BaBi₂F₁₂ (P1̄, triclinic) | r2SCAN+rVV10 | bulk over shear modulus 1.68 | longitudinal sound speed 2.94 km/s | transverse sound speed 1.69 km/s | mean sound speed 1.88 km/s | Debye temperature 230 K | minimum lattice thermal conductivity 0.60 W/(m K)
Fe3B7O14 (Cc), at 600 K | r2SCAN+U | median free path (heat carriers) 43 nm | median speed (heat carriers) 4.6 km/s | median lifetime (heat carriers) 8.0 ps
KBS4O12Cl4 (Cc) | r²SCAN (remark: has imaginary modes) | electronic permittivity 2.19 | refractive index 1.48 | birefringence 0.048 | reflectance below the gap 0.038 | electronic polarisability 28.3 Å³ per formula unit | highest polar longitudinal frequency 1419 cm-1
Ti2CN (R-3m) | r²SCAN | resistivity at 300 K of a square wire 8 nm wide in r2SCAN 24.1 μΩ cm
La₃RhIn₃Ge₂ (P6̄2m, hexagonal) | r²SCAN | wavelength (dip in reflectance) 490 nm | reflectance (dip in reflectance) 49 %
RhIrTaO₆ (P4₂nm, tetragonal) | r²SCAN | elastic constant (C11) 313 GPa | elastic constant (C12) 245 GPa | elastic constant (C13) 219 GPa | elastic constant (C33) 417 GPa | elastic constant (C44) 97.8 GPa | elastic constant (C66) 247 GPa
Li₂FeGaO₄ (P2/m, monoclinic) | r2SCAN+U | hole mass (along b) 0.70 m_e
orthorhombic Ni₂Si(001)/orthorhombic CdP₂(100) contact | r2SCAN+rVV10 with HSE06 band edges (remark: this method failed a lab check: a barrier's change between two metals on one substrate) | electron barrier 1.11 eV | hole barrier 1.01 eV
Cs₂SrPaSe₄ (P2/m, monoclinic) | HSE06 | computed least direct gap 2.19 eV
Y₄ZnSe₃ (I4/mmm, tetragonal) | r²SCAN | states at the Fermi level 0.34 per eV per atom
α-UO3 (P-3m1) | G0W0 with spin-orbit coupling | computed band gap 3.13 eV; vs lab value: UO3 (P-3m1): band gap 2.26 eV (film, UV-vis spectroscopy)
GeSe (I4/m) | HSE06 | computed least direct gap 1.73 eV | computed band gap with spin-orbit coupling 1.51 eV; vs lab value: GeSe (Pnma): smallest direct gap 1.15 eV (single crystal, room-temperature absorption), band gap 1.13 eV (single crystal, room-temperature absorption)
Ba₂BiFeO₅ (Cmc2₁, orthorhombic) | r2SCAN+U | electron mass (along a) 11 m_e | electron mass (along b) 20 m_e
SrAu₂O₄ (I4₁/a, tetragonal) | r2SCAN+D3(BJ) | volume 13.9 Å³/atom; vs lab value: volume 13.88 Å³/atom (diffraction)
Hf₂Mn₃Si₄ (P2₁/c, monoclinic) | r²SCAN | nearest neighbours (Mn–Si) 2.39 Å | nearest neighbours (Si–Si) 2.41 Å | nearest neighbours (Hf–Si) 2.66 Å
Sr2Cu(BO3)2 (P21/c), (10-1) surface, ending in O (out of BO) over Sr, B (out of BO) and O | r²SCAN | moment within spheres of topmost atoms (Cu) 0.55 μB
La₂O₂(CN₂) (P6₃/mmc, hexagonal) | r²SCAN | electron density of states mass 3.9 m_e | effective density of conduction states at 300 K 2e+20 per cm³ | distance to the next conduction band 0.00 eV | hole mass 2.3 m_e | hole density of states mass 14 m_e | effective density of valence states at 300 K 1.3e+21 per cm³
YIn2AlS6 (C2/c) | r2SCAN+rVV10 | rms displacement at 298 K (Y, a) 0.155 Å | rms displacement at 298 K (Y, b) 0.105 Å | rms displacement at 298 K (Y, c) 0.098 Å | rms displacement at 298 K (In, a) 0.124 Å | rms displacement at 298 K (In, b) 0.110 Å | rms displacement at 298 K (In, c) 0.120 Å
Ca₄SnSe₅ (C2/m, monoclinic), electron transport | r2SCAN+SOC | Seebeck coefficient at 900 K (doping 1e+18 per cm³) -649 μV/K | Seebeck coefficient at 900 K (doping 1e+19 per cm³) -451 μV/K | Seebeck coefficient at 900 K (doping 1e+20 per cm³) -257 μV/K | Seebeck coefficient at 900 K (doping 1e+21 per cm³) -90 μV/K
BaSb(PO₄)₂ (P3̄, trigonal) | r²SCAN | distance to the next valence band of its spin 2.27 eV
Y2RuRhAl (Imm2) | r²SCAN | colour CIELAB (L*) 75 | colour CIELAB (a*) 3 | colour CIELAB (b*) -3 | colour CIELAB (C*) 4
Ta₂Ni₉Ir (P1̄, triclinic) | r²SCAN | mean Bader charge (Ta) 1.31 e | mean Bader charge (Ni) -0.20 e | mean Bader charge (Ir) -0.83 e
HfZrPdAu (P4mm) | r²SCAN | field gradient's asymmetry (Hf) 0.00 | quadrupole coupling size (Hf) 769 MHz | highest NQR line (Hf) 165 MHz | field gradient Vzz (Zr) 3.55 ×10²¹ V/m² | field gradient's asymmetry (Zr) 0.00
zircon-type ZrSiO₄, diffusion of interstitial Co, 1+ charge state, unpaired electrons: 2 | r²SCAN (remark: By the program's test, r2SCAN's top is a crossing of two electronic states, and not a smooth saddle) | migration barrier (along [0 0 1]) 0.64 eV | upper bound on the migration barrier (in all three dimensions) 2.36 eV
Nb₅Rh₄Au (P4/mmm, tetragonal) | r²SCAN | absorption of a small sphere in water (400 to 700 nm) 11 μm²/μm³ | absorption of a small sphere in water (700 to 1350 nm) 4.4 μm²/μm³
Ag₃PS₄ (Pmn2₁, orthorhombic), under biaxial strain of +1.5% in the (001) plane | r²SCAN | lowest optical phonon at the zone centre (negative if imaginary) 26.96 cm⁻¹
In₅As₃Se₃ (Pmm2, orthorhombic) | HSE06+SOC | undoped conductivity over relaxation time (600 K) 0.0012 ×10¹⁸ per Ω m s | undoped conductivity over relaxation time (900 K) 0.033 ×10¹⁸ per Ω m s
Rb₂CaMgSb₂ (P4̄m2, tetragonal), +1% axial strain in the [001] direction | HSE06 | mean electron mass 0.17 m_e
ordered GaSb₀.₁₂₅As₀.₈₇₅ (F4̄3m, cubic), v_Sb defect, in the growth regime where the defect forms most readily | r2SCAN with HSE06 band edges | formation energy with Fermi level at valence band top (charge +3) 2.21 eV | formation energy with Fermi level at valence band top (charge +2) 2.15 eV | formation energy with Fermi level at valence band top (charge +1) 1.85 eV | formation energy with Fermi level at valence band top (charge 0) 2.75 eV
β-Ga₂O₃/β-Al₀.₇₅Ga₁.₂₅O₃ heterostructure on β-AlIn₀.₂₅Ga₀.₇₅O₃(001) | a dielectric-dependent hybrid+SOC (remark: this method failed a lab check: barrier for holes) | hole barrier from the first layer into the second 0.0562 eV
AgAuP₄ (Cmmm, orthorhombic) | r²SCAN | mean Bader basin volume (Ag) 21.2 Å³ | mean Bader basin volume (Au) 21.9 Å³ | mean Bader basin volume (P) 18.7 Å³
Ti5Mo4Co (P4/mmm) | PBEsol | volume 14.8 Å³/atom